CsRbCdZn₂O₄ in No. 8 | r²SCAN | average volume per atom: 16.8 Å³/atom
MnNi2 in Cmmm | r²SCAN | average volume per atom: 11.5 Å³/atom
rock-salt lead monoselenide | GFN1-xTB (tight binding) | average volume per atom: 26.0 Å³/atom [measured: volume 28.45 Å³/atom (120 K, diffraction)]
Ti2C in Fd-3m | PET-MAD-S 1.6 (machine-learned potential) | average volume per atom: 13.3 Å³/atom